Calculated properties

ScInSe3 (space group Cmc21) | r2SCAN+rVV10 | computed band gap 0.92 eV
Fm-3m MgO(100) on P21/c NdPO4(011) | r2SCAN+rVV10 | ideal work of separation 0.53 J m⁻² | minimum interfacial distance 2.00 Å | interface dipole potential step ΔV -0.77 eV
MnFeRh6 (space group P4/mmm) | r2SCAN + spin-orbit coupling | spin-only magnetisation 0.08 T
Ag13Ga2 (space group P-1) | r²SCAN | N_4d(E_F) of Ag in states/(eV·Ag atom) 0.044 | N_4s(E_F) of Ga in states/(eV·Ga atom) 0.099 | N_4p(E_F) of Ga in states/(eV·Ga atom) 0.54
Cu3Au-type MnPt3 | LDA | net magnetic moment μ 1.02 Bohr magnetons per atom [experiment: saturation moment per atom 1.01 μB]
Y0.762Hf0.238NiAl (space group P-62m), random alloy | r²SCAN | E_f -0.59 eV/atom
C24H24N2O8 (space group P-1) | r2SCAN+rVV10 | hull distance 171 meV/atom | cohesion energy 5.05 eV/atom | theoretical density 1.51 g/cm3
Lu2Cu2SrPbS6 (space group Amm2), -1.5% uniaxial strain along [100] | GGA-PBEsol | electron effective mass 0.63 m0